ScZr2Rh5 (Pbam)
functional: DFT-r2SCAN
ΔEf: -0.87 eV atom⁻¹

Ge5SiO12 (P-1)
functional: DFT-r2SCAN
ΔEf: -1.95 eV atom⁻¹

RbAuCl4 (C2/c)
functional: vdW-DF-cx
ΔEf: -1.07 eV atom⁻¹
experimental value: formation enthalpy -614 kJ/mol (isoperibol solution calorimetry)

MoPdGa (P-6m2)
functional: r²SCAN+SOC
ΔEf: -0.07 eV atom⁻¹